DFT results

[r2SCAN+rVV10] YSb(100)/WC(10-10): work of interfacial separation = 1.95 J m-2, minimum distance across the interface d_min = 2.29 Å, CPD = -1.39 eV
[r2SCAN] TaCr2B6 (P6/mmm): N(EF) including spin-orbit coupling = 0.23 per eV per atom, cohesive energy with SOC = 6.21 eV per atom
[r2SCAN+rVV10 with HSE06 band edges] Bi2Te2Se(0001) on a cubic CdSe(111)A substrate: VBO (Bi2Te2Se relative to CdSe) = -0.259 eV, CBO (Bi2Te2Se relative to CdSe) = -1.35 eV
[r2SCAN+rVV10] C36H24N6O8S4Zn2 (P-1): me* = 8.30 m0
[r2SCAN] MgPt3Zn2 (P4/mmm): shear modulus G = 71.1 GPa, modulus of elasticity = 188 GPa, transverse contraction ratio = 0.32, crystal density = 14.1 g/cc, bulk modulus under hydrostatic loading = 174 GPa, universal elastic anisotropy (AU) = 0.75
[r2SCAN] Al2SSe2 (Imm2), on the lattice of Ga2SSe2: mean NN distance = 2.281 Å, Al-site bond length averaged over the 4 nearest neighbours = 2.369 Å
[r2SCAN+rVV10] CsMgI3 (P6_3/mmc): E_f = -1.48 eV per atom
[r2SCAN+U] La2NiAlO6 (C2/m): mean phonon frequency ⟨ω⟩ for La atoms = 133 cm^-1, mean phonon frequency ⟨ω⟩ for Ni atoms = 307 cm^-1, mean phonon frequency ⟨ω⟩ for Al atoms = 398 cm^-1, mean phonon frequency ⟨ω⟩ for O atoms = 401 cm^-1
[PBEsol] MgGeN2 (I-42d): theoretical band gap = 2.57 eV [measured: MgGeN2 (Pna21): band gap 4.28 eV (film, optical transmittance)]
[r2SCAN+SOC] Y3BiO3 (C2/m), holes (remark: The undoped crystal's own electrons and holes change the coefficient by 10 μV/K or more up to 10¹⁹ per cm³ at 600 K and up to 10¹⁹ at 900 K, and the second set's often at heavier doping and lower temperature too. Those values hang on the gap, and on giving electrons and holes the same relaxation time. r2SCAN usually makes a gap too narrow. HSE06 gives these bands a gap of 0.70 eV): Seebeck coefficient α for a doping density of 1e+18/cm³ at 300 K = 529 μV K⁻¹, Seebeck coefficient α for a doping density of 1e+19/cm³ at 300 K = 331 μV K⁻¹, Seebeck coefficient α for a doping density of 1e+20/cm³ at 300 K = 143 μV K⁻¹, Seebeck coefficient α for a doping density of 1e+21/cm³ at 300 K = 32 μV K⁻¹
[r2SCAN] YCr6Ge6 (Amm2), (010) facet, outermost layer 2 Ge, subsurface 2 Cr: vacuum work function = 4.68 eV
[r2SCAN] Sc2Pd4ZnSn (R-3m): shortest Sc–Pd distance = 2.69 Å, shortest Pd–Zn distance = 2.71 Å, shortest Pd–Sn distance = 2.81 Å
[r2SCAN+SOC] TaS3 (P2_1/m) (remark: The undoped crystal's own electrons and holes change the coefficient by 10 μV/K or more up to 10¹⁹ per cm³ at 300 K, up to 10²⁰ at 600 K and up to 10²⁰ at 900 K, and the second set's often at heavier doping and lower temperature too. Those values, of which some even have their sign reversed, hang on the gap, and on giving electrons and holes the same relaxation time. r2SCAN usually makes a gap too narrow. HSE06 gives these bands a gap of 0.49 eV): Seebeck coefficient S (undoped, DOS scattering, 300 K) = -247 μV K⁻¹, Seebeck coefficient S (undoped, DOS scattering, 600 K) = -160 μV K⁻¹, Seebeck coefficient S (undoped, DOS scattering, 900 K) = -136 μV K⁻¹
[HSE06] KCaTiCl6 (C2/c): theoretical min. direct gap = 2.80 eV
[r2SCAN] M'-YTaO4 (P2/c): high-frequency relative permittivity = 4.30, lattice contribution to the permittivity ε_latt = 11.5, index of refraction = 2.07, birefringence magnitude = 0.087, normal-incidence reflectance below the band gap = 0.122, electronic polarizability = 9.21 Å³ per formula unit
[r2SCAN+rVV10] monolayer HfS2 stacked on monolayer MoO3 (remark: unreliable, as it has next to no gap): binding energy per unit area = 9.09 meV/Å², interface dipole = -0.166 eV
[LDA] CuSnBi (F-43m): lowest Γ-point phonon frequency excluding acoustic modes (imaginary reported as negative) = 85.65 cm^-1
[r2SCAN+rVV10] a-Hf0.51Al0.49O0.952N0.535 (remark: a learned potential made the glass): amorphous limit of thermal conductivity (Cahill–Pohl) at 300 K = 1.1 W/mK, Cahill minimum lattice thermal conductivity κ_min at high temperature = 1.3 W/mK, longitudinal sound velocity = 5.68 km s⁻¹, transverse sound velocity = 3.03 km s⁻¹
[HSE06] BaLaGaReO6 (P-43m): theoretical min. direct gap = 2.57 eV, crystal density = 8.34 g/cc
[r2SCAN] Pd3C2 (C2/m): crystal density = 8.85 g/cc, formation energy ΔEcp relative to the most competing phases = 73 meV/atom, cohesive energy of the solid = 5.43 eV per atom, N(EF) = 0.55 per eV per atom
[r2SCAN] NbNi6Al (P4/mmm): interband part of Im ε(ω) at a photon energy of 3 eV = 18, interband part of Im ε(ω) at a photon energy of 5 eV = 7.5
[HSE06] Ag3TaI2F6 (C2/m): theoretical min. direct gap = 3.52 eV, theoretical band gap with SOC = 3.46 eV, theoretical lowest direct energy gap with spin–orbit effects = 3.49 eV
[r2SCAN+U] CaMnIn4O8 (R3m): slope of ln(magnetic moment) vs. ln(volume) = 0.04, bulk modulus under hydrostatic loading = 142 GPa
[r2SCAN] Na2CdSi2S6 (Cc): shortest Si–S distance = 2.07 Å, shortest Cd–S distance = 2.53 Å, shortest Na–S distance = 2.81 Å